| Compound | Symmetry | System | Functional | Result | experimental value |
|---|---|---|---|---|---|
| Ta2VMoC2 | P3m1, no. 156 | - | DFT-PBEsol | unit cell dimension a 3.036 Å; c-axis length 9.430 Å; crystal density 11.75 g cm⁻³; ⟨dNN⟩ 2.110 Å | - |
| YAlN2 | P3m1, no. 156 | biaxially strained by -1.5% in the (0001) plane | DFT-PBEsol | unit cell dimension a 3.410 Å; c-axis length 5.520 Å; crystal density 4.298 g cm⁻³; ⟨dNN⟩ 1.972 Å; shortest center-to-vertex distance in the Al coordination polyhedron 1.861 Å; longest Al–neighbour distance in the first coordination sphere 2.034 Å | - |
| antifluorite dipotassium selenide | Fm-3m, no. 225 | - | DFT-PBEsol | unit cell dimension a 7.619 Å; crystal density 2.360 g cm⁻³; ⟨dNN⟩ 3.299 Å; average distance d_avg from Se to the 8 nearest atoms 3.299 Å | a = 7.676 Å (antifluorite), density 2.29 g/cm³ (cubic, 298 K) |
| NbWS4 | P-6m2, no. 187 | molybdenum-for-tungsten substitution (Mo_W), sublattice concentration 1/4 | PBE+D3(BJ) | unit cell dimension a 3.224 Å; c-axis length 11.98 Å; average distance from the dopant site to its 6 nearest neighbors 2.421 Å; relative variation of the volume per atom -0.044 % | - |
| SrHBr | P4/nmm | - | DFT-PBEsol | unit cell dimension a 4.183 Å; c-axis length 7.160 Å; crystal density 4.468 g cm⁻³; ⟨dNN⟩ 2.714 Å; average distance d_avg from Br to the 9 nearest atoms 3.224 Å | a = 4.226 Å (powder, Guinier X-ray diffraction), density 4.22 g/cm³ (PbClF type, 298 K) |
| T2-MgAl2C2 | P-3m1 | +1% uniaxial strain along [11-20] | DFT-PBEsol | unit cell dimension a 3.374 Å; c-axis length 5.765 Å; crystal density 2.969 g cm⁻³; ⟨dNN⟩ 2.097 Å; shortest center-to-vertex distance in the Mg coordination polyhedron 2.465 Å; longest Mg–neighbour distance in the first coordination sphere 2.813 Å | unstrained MgAl2C2 (P-3m1): a = 3.377, c = 5.807 Å (single crystal, single-crystal X-ray diffraction) |
| Ta2O5 (ditantalum pentoxide) | Pmm2, no. 25 | - | DFT (LDA) | unit cell dimension a 3.813 Å; b 7.243 Å; c-axis length 6.160 Å; crystal density 8.626 g cm⁻³; ⟨dNN⟩ 1.925 Å; shortest center-to-vertex distance in the O coordination polyhedron 1.912 Å | Ta2O5 (phase not stated): density 8.2 g/cm³ (printed as specific gravity) |
| 1T-LiTiS2 | P-3m1 | - | DFT-PBEsol | unit cell dimension a 3.383 Å; c-axis length 6.156 Å | a = 3.459, c = 6.188 Å (diffraction) |
| TiNbGe4 | F222, no. 22 | biaxially strained by -1.5% in the (001) plane | DFT-PBE | unit cell dimension a 4.977 Å; b 8.570 Å; c-axis length 8.943 Å; crystal density 7.510 g cm⁻³; ⟨dNN⟩ 2.649 Å; shortest center-to-vertex distance in the Nb coordination polyhedron 2.670 Å | - |
| hexagonal-diamond Ge | P63/mmc | started as lonsdaleite | DFT-PBEsol | unit cell dimension a 3.996 Å; c-axis length 6.587 Å; crystal density 5.297 g cm⁻³; ⟨dNN⟩ 2.451 Å; closest interatomic contact involving germanium 2.451 Å | Ge (P63/mmc): a = 3.986, c = 6.577 Å (nanostructure, synchrotron X-ray diffraction); Ge (diamond cubic, Fd-3m): density 5.35 g/cm³ (given as specific gravity) |
| 2H-SiC | P63mc | +3% biaxial strain in the (0001) plane | DFT-PBEsol | unit cell dimension a 3.168 Å; c-axis length 5.017 Å; crystal density 3.054 g cm⁻³; ⟨dNN⟩ 1.904 Å; shortest center-to-vertex distance in the Si coordination polyhedron 1.904 Å; longest Si–neighbour distance in the first coordination sphere 1.926 Å | unstrained SiC (2H wurtzite, P63mc): density 3.2 g/cm³ (single crystal, X-ray density, X-ray diffraction); unstrained SiC (wurtzite, P63mc): a = 3.076, c = 5.048 Å (298 K) |
| rock-salt hafnium(IV) carbide | - | - | DFT-PBEsol | unit cell dimension a 4.609 Å; crystal density 12.92 g cm⁻³; ⟨dNN⟩ 2.305 Å; average distance d_avg from C to the 6 nearest atoms 2.305 Å | a = 4.636 Å (B1 (NaCl), MC_x), density 12.67 g/cm³ (rock salt, theoretical density) |
| ordered Ga0.375Al0.625N | Cm, no. 8 | zinc-for-gallium substitution (Zn_Ga) (site 1 of 3), sublattice concentration 1/6 | DFT (LDA) | unit cell dimension a 20.95 Å; b 3.113 Å; c-axis length 5.389 Å; average distance from the dopant site to its 4 nearest neighbors 1.979 Å; relative variation of the volume per atom 0.285 % | - |
| lime (CaO) | - | at a pressure of 20 GPa | DFT-PBEsol | unit cell dimension a 4.566 Å; crystal density 3.912 g cm⁻³; ⟨dNN⟩ 2.283 Å; shortest center-to-vertex distance in the O coordination polyhedron 2.283 Å; longest O–neighbour distance in the first coordination sphere 2.283 Å; relative volume variation -12.17 % | CaO (lime, cubic, Fm-3m) at ambient pressure: density 3.32 g/cm³; CaO (sodium chloride structure, Fm-3m) at ambient pressure: a = 4.8 Å (298 K) |
| NbSn2S4Se2 | P3m1, no. 156 | - | PBE+D3(BJ) | unit cell dimension a 3.608 Å; c-axis length 17.57 Å | - |
| alpha-gallium sesquioxide | R-3c, no. 167 | at a pressure of 6 GPa | DFT-PBEsol | unit cell dimension a 4.968 Å; c-axis length 13.31 Å; crystal density 6.563 g cm⁻³; ⟨dNN⟩ 1.915 Å; shortest center-to-vertex distance in the Ga coordination polyhedron 1.915 Å; longest Ga–neighbour distance in the first coordination sphere 2.063 Å | Ga2O3 (alpha, R-3c) at ambient pressure: density 6.44 g/cm³; Ga2O3 (α (corundum type), R-3c) at ambient pressure: a = 4.979, c = 13.429 Å (297 K, X-ray diffraction) |
| γ-copper monobromide | - | - | DFT-PBEsol | unit cell dimension a 5.589 Å; crystal density 5.457 g cm⁻³; ⟨dNN⟩ 2.420 Å; average distance d_avg from Br to the 4 nearest atoms 2.420 Å | a = 5.69 Å (γ, cubic), density 5.05 g/cm³ |
| GaAlO3 | R-3, no. 148 | - | DFT-PBE | unit cell dimension a 4.929 Å; c-axis length 13.40 Å | - |
| AlB2-type yttrium diboride | P6/mmm, no. 191 | - | DFT-PBEsol | unit cell dimension a 3.273 Å; c-axis length 3.823 Å; crystal density 5.174 g cm⁻³; ⟨dNN⟩ 2.156 Å; average distance d_avg from Y to the 12 nearest atoms 2.688 Å | a = 3.3 Å (AlB2 type), density 5.05 g/cm³ (AlB2 type, calculated from lattice parameters) |
| K5Te3 | P-1, no. 2 | - | DFT-PBE | unit cell dimension a 6.538 Å; b 10.32 Å; c-axis length 10.32 Å | - |
| W2MoVS8 | Pmm2, no. 25 | +2% strain applied along the [001] axis | PBE+D3(BJ) | unit cell dimension a 3.138 Å; b 11.85 Å; c-axis length 5.572 Å; crystal density 6.177 g cm⁻³; ⟨dNN⟩ 2.381 Å; shortest center-to-vertex distance in the Mo coordination polyhedron 2.389 Å | - |
| MgGeN2 | R-3m | - | DFT-PBEsol | unit cell dimension a 2.964 Å; c-axis length 14.91 Å; crystal density 5.487 g cm⁻³; ⟨dNN⟩ 2.079 Å | MgGeN2 (Pna21): density 4.41 g/cm³ (X-ray density, X-ray powder diffraction) |
| TiPBr | P3m1 | -0.5% biaxial strain in the (0001) plane | PBE+D3(BJ) | unit cell dimension a 3.473 Å; c-axis length 5.903 Å; crystal density 4.275 g cm⁻³; ⟨dNN⟩ 2.479 Å; shortest center-to-vertex distance in the Ti coordination polyhedron 2.379 Å; longest Ti–neighbour distance in the first coordination sphere 2.678 Å | - |
| ordered Mg0.5Zn0.5O | Pmma, no. 51 | aluminum-for-zinc substitution (Al_Zn), sublattice concentration 1/8 | PBE+D3(BJ) | unit cell dimension a 4.316 Å; b 3.499 Å; c-axis length 5.986 Å; average distance from the dopant site to its 5 nearest neighbors 1.893 Å; relative variation of the volume per atom -0.045 % | - |